Calculated properties

formula  symmetry  theory  remark  result  measured
monoclinic Ag$_2$Zn$_3$Al  C2/c  r²SCAN  -  interband ε$_2$ at 3 eV 8.3; interband ε$_2$ at 5 eV 2.7  -
monoclinic NiPd$_3$Pt$_4$  C2/m  r²SCAN  -  closest Ni–Pt contact distance 2.70 angstrom; closest Pd–Pt contact distance 2.70 angstrom  -
orthorhombic MgZnO$_2$  Pmc2$_1$  HSE  -  computed energy gap 3.86 eV  MgZnO2 (alloy, P63mc): band gap = 4.5 eV (film)
barium magnesium niobate (11$\bar{2}$0) with a niobium digermanide (10$\bar{1}$0) overlayer  -  r²SCAN+rVV10  this method failed a lab check: work of separation  work per unit area to separate the interface into two free surfaces 1.38 J/m2  -